{"formula": "CaMn2O4", "sg": "Pnma", "xc": "r2SCAN+U", "Vzz at the Ca nucleus [×10²¹ V/m²]": -1.20, "η of the EFG at Ca": 0.19, "absolute value of eQV_zz/h at the calcium nucleus [MHz]": 1.19, "highest ν_NQR(Ca) [MHz]": 0.253}
{"formula": "LaBi3Te6", "sg": "P21/m", "case": "interstitial Te", "xc": "r2SCAN+rVV10 with HSE06 band edges", "trap level Et − Ev (2+/0) [eV]": 0.33, "trap depth Ec − Et (2+/0) [eV]": 0.80}
{"formula": "CaRu2As2", "sg": "I4/mmm", "xc": "r2SCAN meta-GGA", "Vzz at the Ca nucleus [×10²¹ V/m²]": -2.04, "η of the EFG at Ca": 0.00, "absolute value of eQV_zz/h at the calcium nucleus [MHz]": 2.01, "highest ν_NQR(Ca) [MHz]": 0.430, "Vzz at the Ru nucleus [×10²¹ V/m²]": 1.66, "η of the EFG at Ru": 0.00}
{"formula": "Ge3Si7", "sg": "Imm2", "case": "in the Sn3Si7 lattice", "xc": "DFT (PBEsol)", "lowest optical-branch frequency at the BZ center (negative for an imaginary mode) [cm^-1]": 77.84}
{"formula": "wurtzite boron nitride", "case": "O-on-N substitution (O(N)), optimal growth conditions for forming the defect", "xc": "r2SCAN with HSE06 band edges", "defect formation energy at the valence band maximum (q = +1) [eV]": -1.36, "defect formation energy at the valence band maximum (q = 0) [eV]": 4.15, "defect formation energy at the valence band maximum (q = -1) [eV]": 9.22}
{"formula": "Hf2TiPt9", "sg": "P4/mmm", "case": "neutral interstitial N (N(i)), periodic cell with 24 atoms", "xc": "r2SCAN meta-GGA", "largest host-atom relaxation distance [Å]": 0.211}
{"formula": "cubic calcium fluoride", "case": "[110]–[001] shear strain: +3.38%", "xc": "SevenNet-l3i5 (machine-learned potential)", "E_strained − E_unstrained [meV/atom]": 1.406, "σ_shear [GPa]": 0.955}
{"formula": "Fe6AlGe", "sg": "P4/mmm", "case": "Si-on-Ge substitution (Si(Ge)), substituted fraction x = 1/4", "xc": "PBEsol+DMFT", "max. long-lived d moment (PM state) [μ_B]": 1.695, "largest instantaneous d-shell magnetic moment [μ_B]": 2.275}
{"formula": "Y2MgHfO6", "sg": "P21/c", "xc": "r2SCAN meta-GGA", "Frohlich constant for electrons": 3.20, "stabilisation energy of the electron polaron [meV]": 231, "polaron-renormalized electron effective mass [m_e]": 2.4, "αh": 4.39, "hole polaron binding energy [meV]": 329, "average ħω_LO [meV]": 69}
{"formula": "TiTaSi", "sg": "I4/mmm", "case": "double counting: fixed, bands: r2scan, kelvin: 600", "xc": "r2SCAN+DMFT at 600 K with a fixed double counting, paramagnetic", "DMFT spectral gap in the paramagnetic state [eV]": 0.0, "m*/m_DFT from DMFT": 1.19, "local magnetic moment at long times in dynamical mean-field theory [μ_B]": 0.18, "equal-time local moment from DMFT [μ_B]": 1.628}
{"formula": "D022 titanium trialuminide", "xc": "r2SCAN meta-GGA", "total magnetic moment per atom [μB/atom]": 0.0}
{"formula": "BaSr5O6", "sg": "C2/m", "xc": "r2SCAN meta-GGA", "volumetric mass density [g cm⁻³]": 5.20, "ΔE vs. competing phases [meV/atom]": 16, "cohesive energy per atom [eV per atom]": 5.26}
{"formula": "K2Au2P2Se6", "sg": "C2/m", "xc": "GW (G0W0@r2SCAN)", "calculated minimum direct band gap [eV]": 2.29, "VBM quasiparticle weight Z": 0.77, "Z_CBM": 0.79, "bandgap calculated with spin–orbit coupling (SOC) [eV]": 2.16, "calculated lowest direct bandgap including spin-orbit interaction [eV]": 2.27, "experiment": "band gap = 1.93 eV (powder, 295 K, diffuse reflectance absorption edge)"}
{"formula": "RbAgZrTe2S", "sg": "P21/m", "xc": "r2SCAN+rVV10", "CBM effective mass [m_e]": 0.63}
{"formula": "U3Pt3Sb4", "sg": "I-43d", "xc": "r2SCAN meta-GGA", "Vzz at the Sb nucleus [×10²¹ V/m²]": -17.7, "η of the EFG at Sb": 0.01, "absolute value of eQV_zz/h at the antimony nucleus [MHz]": 232, "highest ν_NQR(Sb) [MHz]": 69.7}
{"formula": "KBi2CuS4", "sg": "Cmc21", "case": "N-on-S substitution (N(S)), Wyckoff position 4a at (0, 0.27, 0.64), chemical potentials most favourable to the defect", "xc": "r2SCAN with HSE06 band edges", "remark": "further charges may be stable", "defect formation energy at the valence band maximum (q = +1) [eV]": 3.70, "defect formation energy at the valence band maximum (q = 0) [eV]": 3.57, "defect formation energy at the valence band maximum (q = -1) [eV]": 3.78}
{"formula": "Al3P2Sb", "sg": "P3m1", "case": "-1.6% [11-20] uniaxial strain", "xc": "DFT (PBEsol)", "lowest optical-branch frequency at the BZ center (negative for an imaginary mode) [cm^-1]": 56.76, "directionally averaged lattice thermal conductivity κL at room temperature [W/(m·K)]": 24.77, "basal-plane (⊥ c) lattice thermal conductivity at room temperature [W/(m·K)]": 30.10, "κL,c(300 K) [W/(m·K)]": 14.12, "κl,avg (300 K, no isotope scattering) [W/(m·K)]": 25.02}
{"formula": "MgZn2F6", "sg": "P-31m", "xc": "r2SCAN shifted to the HSE06 gap", "lowest photon energy with direct absorption coefficient α_dir ≥ 1 μm⁻¹ [eV]": 7.84, "calculated energy difference ΔE (absorption onset minus band gap) [eV]": 0.77, "lowest photon energy with direct absorption coefficient α_dir ≥ 10 μm⁻¹ [eV]": 8.71, "direct optical absorption coefficient α at λ = 589 nm [per μm]": 0.00, "ideal PCE at 0.5 μm absorber thickness (direct transitions only) [%]": 0.0}
{"formula": "CuGe2SiAs4", "sg": "Fmm2", "xc": "r2SCAN meta-GGA", "remark": "metallic, and in good metals electrons carry most of the heat", "B/G": 2.83, "longitudinal speed of sound [km/s]": 4.20, "transverse sound velocity [km/s]": 2.06, "average speed of sound [km/s]": 2.31, "θD [K]": 245, "minimum phonon thermal conductivity [W/(m·K)]": 0.59}
{"formula": "Ba3Mg2Sb4", "sg": "C2/m", "case": "at a temperature of 300 K", "xc": "r2SCAN+rVV10", "remark": "metallic, and in good metals electrons carry most of the heat; the lattice part leaves out scattering by electrons, so may be too high", "κL along a [W/(m·K)]": 1.9, "κL along b [W/(m·K)]": 2.4, "phonon thermal conductivity parallel to c [W/(m·K)]": 1.9}
{"formula": "MgCdZn2O4", "sg": "Pmm2", "xc": "B3PW91", "calculated direct gap Eg,dir [eV]": 2.603}
{"formula": "La2Rh3Sn5", "sg": "Cmc21", "xc": "r2SCAN meta-GGA", "average net Bader charge per La atom [e]": 1.43, "average net Bader charge per Rh atom [e]": -1.08, "average net Bader charge per Sn atom [e]": 0.07}
{"formula": "Sr2Pd3PtGe4", "sg": "P-4m2", "xc": "r2SCAN meta-GGA", "worst-axis ρ0λ [×10⁻¹⁶ Ω m²]": 47.9}
{"formula": "Ca4Zn3F14", "sg": "P-62m", "xc": "r2SCAN meta-GGA", "remark": "has imaginary modes", "optical permittivity ε_opt": 2.37, "ε_ionic": 11.8, "index of refraction": 1.54, "Δn": 0.010, "below-bandgap Fresnel reflectance": 0.045, "electronic polarizability volume [Å³ per formula unit]": 18.7}